YRhB₄ (space group Pbam) by DFT (r2SCAN) => mean on site force constant (Y) 192 N/m, mean on site force constant (Rh) 250 N/m, mean on site force constant (B) 231 N/m
Y₂Pt₃Al₄Si (space group P4̄m2) by DFT (r2SCAN) => states at Fermi level with spin-orbit coupling 0.54 per eV per atom, cohesive energy with spin-orbit coupling 5.29 eV/atom
GaGeO₃ (space group P3̄1m), 600 K by DFT (r2SCAN) => lattice thermal conductivity within one 100 nm grain (a) 7.9 W/(m K), lattice thermal conductivity within one 100 nm grain (b) 7.9 W/(m K), lattice thermal conductivity within one 100 nm grain (c) 3.6 W/(m K)
K₂TaCl₆ (space group Fm3̄m), (110) in-plane biaxial strain of +0.5% by DFT (r2SCAN) => volume 26.9 Å³/atom [measured: unstrained K2TaCl6 (Fm-3m): volume = 27.72 Å³/atom (293 K, diffraction)]
LaCuAl2 (space group Cmcm) by DFT (r2SCAN) (remark: metallic, and in good metals electrons carry most of the heat) => bulk over shear modulus 1.79, longitudinal sound speed 5.24 km/s, transverse sound speed 2.97 km/s, mean sound speed 3.30 km/s, Debye temperature 356 K, minimum lattice thermal conductivity 0.82 W/(m K)
Y₆SbAs₂Se₃ (space group C2/m) by r²SCAN+rVV10 => formation energy -1.90 eV/atom
Rb2PuBr4F2 (space group C2/m) by r²SCAN+rVV10 => energy above hull 54 meV/atom, cohesive energy 3.86 eV/atom, density 4.82 g/cm³, formation energy with spin-orbit coupling -2.421 eV/atom
amorphous Y0.8Sm0.2O1.5 on GaN by r²SCAN with hybrid band edges (remark: a learned potential made the glass; 4f levels left out) => hole barrier 0.988 eV
SrOsF₆ (space group P1̄) by DFT (r2SCAN) => field gradient Vzz (Sr) 3.91 ×10²¹ V/m², field gradient's asymmetry (Sr) 0.13, quadrupole coupling size (Sr) 28.8 MHz, highest NQR line (Sr) 4.80 MHz
Sc₄TiO₄Se₄ (space group C2/m) by DFT (r2SCAN) => energy above hull 47 meV/atom, cohesive energy 5.99 eV/atom, density 4.70 g/cm³
PbB4O7 (space group Pmn21), Be on B's site, site 4b at 0.25 0.82 0.97, in the growth that favours it most by r²SCAN with HSE06 band edges (remark: further charges may be stable) => formation energy with Fermi level at valence band top (charge +1) 2.17 eV, formation energy with Fermi level at valence band top (charge 0) 1.17 eV, formation energy with Fermi level at valence band top (charge -1) 2.02 eV
LaCuOSe (space group P4/nmm) by DFT (r2SCAN) => work of adhesion to Ag(001) by r2SCAN 0.65 J/m², energy of the interface with Ag(001) by r2SCAN 0.95 J/m², wetting ratio with Ag(001) by r2SCAN 0.33
GeSb₂Se₅ (space group C2/m) by r²SCAN+rVV10 => magnetic moment 0.00 μB/atom
CoRh2Ir (space group I4/mmm) by DFT (r2SCAN) => field gradient Vzz (Co) 3.26 ×10²¹ V/m², quadrupole coupling size (Co) 33.1 MHz, highest NQR line (Co) 7.07 MHz, field gradient Vzz (Rh) 0.90 ×10²¹ V/m²
Ba₂LuInSe₅ (space group Cmc2₁) by r²SCAN+rVV10 => electrons per atom (filled shells, Ba 5p) 6.0, band centre from the valence band top (filled shells, Ba 5p) -12.19 eV, electrons per atom (filled shells, Lu 5d) 1.9, electrons per atom (filled shells, Lu 4f) 14, band centre from the valence band top (filled shells, Lu 4f) -4.22 eV, electrons per atom (filled shells, In 5s) 1.0
MnVSb₂O₈ (space group Cmmm) by r²SCAN+U => distance to the next valence band of its spin 0.23 eV
(102̄) ordered Ba₀.₅Ca₀.₅Sb₂ surface (space group Pm) by r²SCAN+rVV10 => surface energy 0.49 J/m2
V₆FeGa (space group Pm3̄) by DFT (r2SCAN) => elastic constant (C11) 335 GPa, elastic constant (C12) 93.5 GPa, elastic constant (C44) 78.4 GPa
α-GaF₃ by DFT (r2SCAN) => volume 11.5 Å³/atom [measured: volume = 11.77 Å³/atom (293 K, diffraction)]
Mg₂CdHgTe₄ (space group I4̄), (001) in-plane biaxial strain of +1.5% by DFT (PBEsol) => volume 34.2 Å³/atom
Cs₂AgTaTe₄ (space group P1̄) by r²SCAN+rVV10 => shear modulus 8 GPa, Young's modulus 21 GPa
YReNi₄ (space group F4̄3m) by DFT (r2SCAN) => formation energy -0.01 eV/atom
Sn₆SeS₅ (space group C2/m), 119Sn Mössbauer spectrum by r²SCAN+rVV10 => mean isomer shift against CaSnO3 or SnO2 3.77 mm/s
In₅N₂Sb₃ (space group Imm2) by PET-OMAD-S (machine-learned potential) => formation energy 0.13 eV/atom